DFT results

Crystal, Space group, experiment, Method, Result
Ca2InN, Cmcm, "Sommerfeld coefficient = 4.24 mJ/(mol K²) (below 1.2 K, from the heat capacity, on a polycrystal); Ca2InN (orthorhombic): density = 3.915 g/cm³ (single crystal, 160 K, X-ray density from lattice parameters)", r²SCAN, energy above hull 0.0 meV/atom; cohesive energy 3.68 eV/atom; states at Fermi level 0.28 per eV per atom; unenhanced Sommerfeld coefficient 2.64 mJ/(mol K²); density 3.95 g/cm³
Sc5Ru4Hg, P4/mmm, -, r²SCAN, energy above hull 2 meV/atom; cohesive energy 5.18 eV/atom; states at Fermi level 0.58 per eV per atom; unenhanced Sommerfeld coefficient 13.6 mJ/(mol K²); density 7.96 g/cm³; formation energy with spin-orbit coupling -0.612 eV/atom
Sc6PdP2Se3, C2/m, -, r²SCAN, energy above hull 77 meV/atom; cohesive energy 5.17 eV/atom; states at Fermi level 0.51 per eV per atom; unenhanced Sommerfeld coefficient 14.4 mJ/(mol K²); density 4.71 g/cm³
PtSn5, I4/mcm, -, r²SCAN, energy above hull 174 meV/atom; cohesive energy 3.71 eV/atom; states at Fermi level 0.51 per eV per atom; unenhanced Sommerfeld coefficient 7.26 mJ/(mol K²); density 8.53 g/cm³; formation energy with spin-orbit coupling -0.030 eV/atom